First-principles data

TaRh in P4/mmm, No. 123 by r²SCAN -> elastic tensor component C11 410 GPa, elastic tensor component C12 157 GPa, elastic tensor component C13 190 GPa, elastic tensor component C33 423 GPa, elastic tensor component C44 115 GPa, elastic tensor component C66 33.0 GPa
FrK₂I₃ in P3̄m1, No. 164 by r²SCAN+rVV10 -> calculated energy band gap 4.18 eV
CsRbGeOS₂ in C2/m, No. 12 by r²SCAN+rVV10 -> energy above the ground-state hull 13 meV/atom, cohesive energy E_c 3.87 eV per atom, density 3.51 g/cm^3
Y₅SbSe₄ in Immm, No. 71 by r²SCAN+rVV10 -> elastic tensor component C44 21.6 GPa, elastic tensor component C55 89.4 GPa, elastic tensor component C66 19.5 GPa
magnesium aluminium oxide spinel by GAM -> formation energy from the elements -2.41 eV per atom [expt.: formation enthalpy = -2299.1 kJ/mol (spinel, 298.15 K, about 15% inversion)]
Sc₃Pd₂Al₃Si in P6̄2m, No. 189 by r²SCAN -> D(E_F) 0.33 per eV per atom
InGaTe₂ in P3m1, No. 156, -2.4% biaxial strain in the (0001) plane by PET-OMat-S+D3(BJ) (machine-learned potential) -> lowest Γ-point phonon frequency excluding acoustic modes (imaginary reported as negative) 19.42 cm⁻¹
CsK3Au2Bi2 in Pm by r²SCAN+D3(BJ)-ATM (remark: doubtful) -> direction-averaged optical dielectric constant 7.698, directionally averaged long-wavelength refractive index 2.775
Mn₆AlGe in P4/mmm, No. 123 by r²SCAN + spin-orbit coupling -> MAE density -0.57 MJ/m³, magneto-crystalline anisotropy energy E_MCA -0.064 meV per magnetic atom
VPd4Cu in Pmmm by r²SCAN -> D(E_F) 0.57 per eV per atom
Y₅Si₃ in P6₃/mcm, No. 193 by HSEsol -> unit-cell edge length a 8.383 Å, unit-cell edge length c 6.317 Å [expt.: a = 8.403, c = 6.303 Å]
Ca₂MnCrN₄ in Pmmn, No. 59 by r²SCAN (remark: has imaginary modes; may be too low, without LO-TO splitting) -> ω_max 861 cm⁻¹
cubic ZrN(100)/rock-salt InTe(111) interface, coincidence cell 3 by r²SCAN+rVV10 -> interface separation energy 1.41 J/m2, minimum atom–atom distance between film and substrate 2.96 Å, ΔΦ (film relative to the substrate) -2.94 eV
C₁₀H₁₂ClCuNO₄ in P1̄, No. 2 by r²SCAN+rVV10 -> electron effective mass m_e* at 15° from a 26 m0
RbMnPuBr₆ in P3̄1c, No. 163 by r²SCAN+U -> ⟨V_Bader⟩(Rb) 30.4 Å^3, ⟨V_Bader⟩(Mn) 12.5 Å^3, ⟨V_Bader⟩(Pu) 21.7 Å^3, ⟨V_Bader⟩(Br) 41.8 Å^3
C8H11Cl2O2PPd in P-1 by r²SCAN+rVV10 shifted to the HSE06 gap -> zero-frequency electronic refractive index 1.80, high-frequency dielectric constant 3.22, 589 nm refractive index 1.84, Δn(λ → ∞) 0.188, birefringence at 589 nm 0.214, Abbe no. 23
MgNi₆ZnN₂ in Fm3̄m, No. 225 by isotropic Eliashberg theory in r²SCAN -> superconducting critical temperature T_c from the isotropic Eliashberg equations 11.1 K
Cu₂MnIn in Fm3̄m, No. 225 by optB88-vdW -> spin moment of manganese 3.60 μ_B
V₆Rh₅Ir in C2/m, No. 12 by r²SCAN + spin-orbit coupling -> magnetization due to electron spin 0.12 T
ZrTi₂Se₆ in C2/m, No. 12 by r²SCAN+rVV10 -> ε_2 at 0.5 eV excluding the intraband (Drude) term 3.1, ε_2 at 0.75 eV excluding the intraband (Drude) term 8.1, ε_2 at 1 eV excluding the intraband (Drude) term 8.6, ε_2 at 1.25 eV excluding the intraband (Drude) term 9.6, ε_2 at 1.5 eV excluding the intraband (Drude) term 19, ε_2 at 2 eV excluding the intraband (Drude) term 10
6H-perovskite Ba₃CaSb₂O₉, electrons in the conduction band by HSE06 + spin-orbit coupling -> peak relaxation-time-normalized power factor at 300 K 2.7 ×10¹⁰ W/(m K² s), peak relaxation-time-normalized power factor at 600 K 7.4 ×10¹⁰ W/(m K² s), peak relaxation-time-normalized power factor at 900 K 12 ×10¹⁰ W/(m K² s)
Y₆PtSe₂S₃ in C2/m, No. 12 by r²SCAN -> small-sphere absorption in water over the 400–700 nm range 34 μm²/μm³, small-sphere absorption in water over the 700–1350 nm range 8.7 μm²/μm³
Ti₂Se in Pnnm, No. 58 by r²SCAN -> nearest-neighbour Ti–Se distance 2.54 Å
(110)-oriented SrSiAs₂ surface in I4̄2d, No. 122 by r²SCAN+rVV10 -> γ_surf 0.69 J/m2
Cs₂PtU₃O₁₂ in R3̄m, No. 166 by r²SCAN -> energy above the ground-state hull 0.0 meV/atom, cohesive energy E_c 5.89 eV per atom, density 7.00 g/cm^3, spin-orbit-corrected formation energy per atom -2.746 eV per atom
Mg₃RuZn₈ in P3m1, No. 156 by r²SCAN -> mean net atomic charge of Mg from Bader analysis 1.58 e, mean net atomic charge of Ru from Bader analysis -0.87 e, mean net atomic charge of Zn from Bader analysis -0.48 e
CuSO₃ in C2/m, No. 12 by r²SCAN+rVV10 -> B_0 32 GPa
Gd4Hf3O12 in P-1 by r²SCAN -> elastic tensor component C11 293 GPa, elastic tensor component C12 134 GPa, elastic tensor component C13 124 GPa, elastic tensor component C22 246 GPa, elastic tensor component C23 121 GPa, elastic tensor component C33 253 GPa
SnMoS₄, freestanding sheet, +3.2% biaxial strain in its plane by HSE06 -> calculated energy band gap 0.42 eV
La₂MgIr₄Ga₃ in P4̄m2, No. 115 by r²SCAN -> cell volume per atom 19.2 Å3/atom
C₂P₂O₆Te₂ in C2/c, No. 15, at 6 GPa by r²SCAN+D3(BJ) -> calculated energy band gap 0.00 eV
glassy Co₀.₆₇B₀.₁₂Fe₀.₁₁Y₀.₁ by r²SCAN (remark: a learned potential made the glass) -> density 7.61 g/cm^3